We ran DFT-LDA on SrZrTeO6 [P312] (at 6 GPa) and found that its effective mass of electrons is 0.55 m₀. We ran r2SCAN meta-GGA on U6Ni [I4/mcm] and found that its intraband plasma frequency is 2.47 eV, its rms electron group velocity at EF is 1.60 ×10⁵ m/s, its electrical resistivity times electron MFP is 14.8 ×10⁻¹⁶ Ω m², its smallest principal plasma frequency is 2.06 eV, its largest principal value of ωp is 3.13 eV and its best-axis ρλ is 10.4 ×10⁻¹⁶ Ω m². We ran r2SCAN meta-GGA on Zn3WN4 [I-42m] and found that its mean on-site force constant Φii of Zn is 142 N/m, its mean on-site force constant Φii of W is 764 N/m and its mean on-site force constant Φii of N is 282 N/m. When the cubic InAs(100)/tetragonal CdZnTe2(001) [zincblende (100)] heterojunction, lattice match 4 is calculated with r²SCAN+rVV10 with HSE06 band edges (remark: not checked against measurements), the valence band offset (film relative to the substrate) is -0.10 eV and the conduction band offset (film relative to the substrate) is -1.34 eV. When Rb2HfSb2O6 [C2/m] is calculated with r²SCAN+rVV10, the average QTAIM charge of Rb is 0.83 e, the average QTAIM charge of Hf is 2.77 e, the average QTAIM charge of Sb is 1.81 e and the average QTAIM charge of O is -1.34 e. When MgCdSe2 [P3m1] is calculated with r²SCAN + SOC, the r²SCAN bandgap including SOC is 1.55 eV. When a neutral O-site vacancy in Ba4HfO6 [R-3c] (O-rich) is calculated with r2SCAN meta-GGA, the ΔEf without atomic relaxation is 6.74 eV and the total moment difference (final − initial) is 0.0 μ_B. When the tetragonal Zr2Si(001)/rock-salt NdSb(100) interface is calculated with r²SCAN+rVV10, the work per unit area to separate the interface into two free surfaces is 2.24 J/m2, the shortest interfacial contact distance is 3.25 Å and the contact potential difference is 0.21 eV. When Ti2In5 on 6H-SiC(0001) is calculated with r²SCAN with HSE06 band edges (remark: this method failed its lab check), the ΦBn is 1.15 eV and the ΦBp is 1.76 eV. When Rb6SnCl8 [R-3] is calculated with r²SCAN+rVV10, the E_hull is 35 meV per atom, the atomisation energy per atom is 3.32 eV atom⁻¹, the volumetric mass density is 3.07 g/cm^3 and the formation energy with SOC is -2.056 eV atom⁻¹. We ran r2SCAN meta-GGA on Fe5Si3 [Im-3m] and found that its logarithmic derivative of the magnetic moment with respect to volume is 0.30 and its hydrostatic bulk modulus is 269 GPa. When Fe5Si3 (P63/mcm) is measured, the bulk modulus is 172 GPa (Synchrotron XRD to 96 GPa). We ran r2SCAN meta-GGA on the (100) surface of MnFeGa [Pnma] (ending in Mn over Fe) and found that its sphere-integrated magnetisation of the outermost manganese atoms is 3.86 μ_B and its sphere-integrated magnetisation of the outermost iron atoms is 2.75 μ_B. When Gd2GeB2O8 [Pbcn] (at T = 600 K) is calculated with r2SCAN meta-GGA, the percentage ratio of third-order to harmonic forces under classical thermal sampling is 17, the 100 × τ_4ph⁻¹/τ_total⁻¹ for heat-carrying modes is 7 and the off-diagonal contribution to lattice thermal conductivity in percent is 19. We ran r2SCAN meta-GGA on Y2GeAs2 [P3m1] and found that its shear elastic modulus is 41 GPa and its E-modulus is 103 GPa. We ran DD-RSH-CAM on GeCl2Br2 [C2/c] and found that its calculated lowest direct bandgap is 7.037 eV. We ran r2SCAN meta-GGA on MnNiRh2 [P4/mmm] and found that its ε2^inter(3 eV) is 18 and its ε2^inter(5 eV) is 5.5. When TlAlPo2 [I4/mcm] is calculated with HSE06 hybrid DFT, the calculated lowest direct bandgap is 0.705 eV and the median photon energy of the optical transitions is 3.697 eV. We ran r2SCAN meta-GGA on W2Co3Si Laves phase and found that its closest Co–Co contact distance is 2.30 Å, its nearest-neighbour Co–Si distance is 2.31 Å and its nearest-neighbour W–Co distance is 2.67 Å. When Sr3SbO6 [R-3] is calculated with r2SCAN meta-GGA, the B0 is 92 GPa. We ran r2SCAN meta-GGA on the (001) surface of Ba4InIr3O12 [C2/m] (ending in half a plane of In over O) and found that its sphere-integrated magnetisation of the outermost iridium atoms is 0.79 μ_B. We ran HSE06 hybrid DFT on sodium metathioborate [R-3c] and found that its calculated widest gap in the density of states around EF is 3.587 eV and its calculated E_LUMO − E_HOMO is 3.587 eV. We ran r2SCAN meta-GGA on YCoSi [Pnma] and found that its mean-field ordering temperature is 317 K and its Weiss temperature θW is -224 K. We ran r2SCAN meta-GGA on DyAu3Al7 [R-3c] and found that its Dy 5d PDOS at EF (states/eV/Dy atom) is 0.28, its Au 5d PDOS at EF (states/eV/Au atom) is 0.035 and its Al 3p PDOS at EF (states/eV/Al atom) is 0.16. We ran r²SCAN+rVV10 on CaFe2P2 [I4/mmm] and found that its heat of formation is -0.76 eV atom⁻¹. We ran HSE06 hybrid DFT on the Ba3CaBi2O9(01-12) surface [P-3m1] (terminated by half a plane of O over BaBi, from the bulk band edges) and found that its surface ionisation energy is 6.32 eV. We ran r2SCAN meta-GGA on Cu3Hg2Ga3Ge4Te16 [P2] and found that its BTE-calculated LTC along the a axis at 300 K using r2SCAN is 1.44 W/m·K, its lattice thermal cond. κ_latt ∥ b (T = 300 K, r2SCAN, Boltzmann eq.) is 0.67 W/m·K, its c-axis κ_lat at 300 K from first-principles Boltzmann transport (r²SCAN) is 1.46 W/m·K, its r2SCAN BTE mean free path Λ50 at 50% thermal conductivity accumulation at 300 K is 41.1 nm, its mean κ_lat at 300 K with no phonon–isotope scattering (r2SCAN phonon BTE) is 1.21 W/m·K and its 4-phonon to total scattering rate ratio for heat-carrying modes (phonon BTE, r2SCAN, 300 K) is 15.3 %. When ScMg3Pt4 [Pmma] is calculated with r2SCAN meta-GGA, the CIELAB lightness L* is 85, the CIELAB a* is 0.00, the b* (CIELAB color) is 9 and the chroma C* is 9. When Sr3Zn7Ga4 [C2/m] is calculated with r2SCAN meta-GGA, the intraband plasma frequency is 4.16 eV, the rms electron group velocity at EF is 6.26 ×10⁵ m/s, the electrical resistivity times electron MFP is 18.7 ×10⁻¹⁶ Ω m², the smallest principal plasma frequency is 3.78 eV, the largest principal value of ωp is 4.75 eV and the best-axis ρλ is 14.2 ×10⁻¹⁶ Ω m². We ran r²SCAN shifted to the HSE06 gap on SrCd(SeO3)2 [P2_1/c] and found that its optical absorption edge at 1 μm⁻¹ (direct transitions only) is 5.81 eV, its calculated absorption onset relative to the band gap is 0.06 eV, its optical absorption edge at 10 μm⁻¹ (direct transitions only) is 6.01 eV, its linear absorption coefficient (direct transitions, 589 nm) is 0.00 per μm and its ideal solar cell efficiency for a 0.5 μm thick absorber with direct absorption only is 0.0 %. We ran r2SCAN meta-GGA on Y2PdPtAl4 [Amm2] and found that its V/N is 19.0 Å³/atom. When CaHf(SO4)3 [R3c] is calculated with r2SCAN meta-GGA, the zz component of the Ca electric-field-gradient tensor in its principal axis system is 1.60 ×10²¹ V/m², the Ca quadrupolar asymmetry parameter ηQ is 0.00, the Ca quadrupolar coupling constant CQ (absolute value) is 1.58 MHz, the max. NQR freq. (Ca) is 0.338 MHz, the zz component of the Hf electric-field-gradient tensor in its principal axis system is -3.12 ×10²¹ V/m² and the Hf quadrupolar asymmetry parameter ηQ is 0.00. We ran r2SCAN meta-GGA on LaNi5B2 [Immm] and found that its La 5d PDOS at EF (states/eV/La atom) is 0.55, its La 4f PDOS at EF (states/eV/La atom) is 0.056, its Ni 3d PDOS at EF (states/eV/Ni atom) is 0.35 and its B 2p PDOS at EF (states/eV/B atom) is 0.32.